Simulation summary

At the DFT-HSE06 level, the Hᵢ–Cl_O pair in alpha-aluminium oxide [R-3c] (remark: a lower state of Cl_O–H_i(+3) may be missing) shows a (+3/+2) level relative to the valence band maximum of 0.38 eV and a (+3/+2) level's depth below the conduction band minimum of 7.73 eV.

At the r2SCAN+rVV10 level, MnCaBaSe₃ [Cmcm] shows a V/N of 27.5 Å^3/atom.

At the DFT-HSE06 level, a (010)-oriented surface of SrCaC₂O₆ [Pmc2₁] (top layer O, then 2 O, from the bulk band edges) shows a surface ionization potential of 7.13 eV.

According to DFT-HSE06, AuRb₂Br [Cmcm] has a calculated minimum direct band gap of 0.71 eV, a calculated E_g^SOC of 0.74 eV and a calculated E_g^dir (with SOC) of 0.74 eV.

According to DFT-r2SCAN, samarium pyrosilicate (Sm₂Si₂O₇) [P2₁/c] has an incompressibility of 115 GPa.

According to LDA (VWN), La₃CAs [Pm-3m] (in the La₃CSb lattice) has a mean density of states in a window of roughly ±0.2 eV centred on E_F of 0.788 states/eV per atom.

According to HISS, MnPt3Ni12 [P4/mmm] has a mean density of states in a window of roughly ±0.4 eV centred on E_F of 0.265 states/eV per atom, a spin polarization near E_F of -17.28 % and a highest spin magnetic moment among all atomic sites of 4.298 Bohr magnetons.

At the DFT-r2SCAN level, Pb₄Se₂STe [Cmmm] shows a frequency of the highest optical mode at Γ in the computed cell of 165.9 cm-1.

According to DFT-r2SCAN, V₂Ta₂GaSe₈ [Imm2] has a VBM offset between the two spin channels of 0.16 eV and an energy of the other spin channel's band edge above the conduction band minimum of 0.51 eV.

According to r2SCAN+rVV10, a-(SiO₂)₀.₆₈₄(B₂O₃)₀.₁₉₁(P₂O₅)₀.₁₂₅ (remark: a learned potential made the glass) has an electronic contribution to the dielectric constant of 2.21 and an ε(0) of 4.04.

According to r2SCAN+rVV10 shifted to the HSE06 gap, C22H22CoN4O6 [P-1] has an absorption threshold for vertical transitions at α = 1 μm⁻¹ of 3.38 eV, a calculated absorption threshold measured from the band-gap energy of 0.17 eV, an α at 589 nm (direct transitions only) of 0.00 per μm and a theoretical maximum power conversion efficiency of a 0.5 μm thick solar cell from direct absorption of 1.4 %.

According to DFT-r2SCAN, RhBaSbO₆ [P312] has a calculated minimum direct band gap of 0.44 eV and a calculated E_g^SOC of 0.35 eV.

At the r2SCAN+rVV10 level, ScHBrCl [P6₃mc] (at T = 300 K) shows a median mean free path (MFP) of heat-conducting phonons of 32 nm, a median group velocity v_g of the heat carriers of 2.9 km s⁻¹ and a median τ of heat-carrying phonons of 9.4 ps.

According to r2SCAN+rVV10, SnBa₂Te₃ [Pnma] has a V/N of 39.3 Å^3/atom.

According to r2SCAN shifted to the HSE06 gap, CeK₂As₂O₆ [P-3m1] has an absorption threshold for vertical transitions at α = 1 μm⁻¹ of 3.24 eV, a calculated absorption threshold measured from the band-gap energy of 0.21 eV, an absorption threshold for vertical transitions at α = 10 μm⁻¹ of 3.40 eV, an α at 589 nm (direct transitions only) of 0.00 per μm and a theoretical maximum power conversion efficiency of a 0.5 μm thick solar cell from direct absorption of 2.5 %.

At the r2SCAN+rVV10 level, thallous oxide (Tl₂O) [R-3m] shows an elastic stiffness C11 of 61.4 GPa, an elastic stiffness C12 of 27.5 GPa, an elastic stiffness C13 of 16.1 GPa, an elastic stiffness C33 of 33.6 GPa, an elastic stiffness C44 of 11.6 GPa and an elastic stiffness C14 of 3.1 GPa.

According to DFT-r2SCAN, a (100)-oriented surface of Mo₃W₂V₃ [Immm] (7.7 Å slab) has an E_surf of 3.55 J/m^2.

At the DFT-r2SCAN level, Nb₆TaZr [Amm2] shows a calculated E_g^SOC of 0.00 eV.

At the r2SCAN+U level, a random mixed crystal of Ni₀.₉₁₇Mg₀.₀₈₃Ta₂O₆ [P4₂/mnm] shows a ΔE_mix of 0.0 meV/atom, a mixing enthalpy interaction parameter of -0.001 eV per shared site, a D_calc of 8.36 g/cc and a (V − V_Vegard)/V_Vegard of 0.0 %.

According to r2SCAN+rVV10, WSe2 [P63mc] (at 300 K) has a frequency below which phonons contribute 50% of κ_L in 100 nm grains of 79 cm-1 and a frequency below which phonons contribute 90% of κ_L in 100 nm grains of 120 cm-1.

At the r2SCAN + spin-orbit coupling level, electrons in Cd3O2Cl2 [P21/c] shows a thermopower S with 1e+18 carriers/cm³ at 300 K of -314 μV/K, a thermopower S with 1e+19 carriers/cm³ at 300 K of -136 μV/K and a thermopower S with 1e+20 carriers/cm³ at 300 K of -36 μV/K.

At the DFT-r2SCAN level, TiHf₃N₄ [Pm-3m] shows an absolute local spin moment on Ti including SOC of 0.40 Bohr magnetons.

According to r2SCAN+rVV10, C₅H₉Br₃O₂ [P2₁/m] has an average electron effective mass of 2.10 m_0.

At the vdW-DF-cx level, BGSe (BaGa₄Se₇) [Pc] shows a V/N of 26.0 Å^3/atom. Experiment gives it a volume of 26.01 Å³/atom (93 K, diffraction).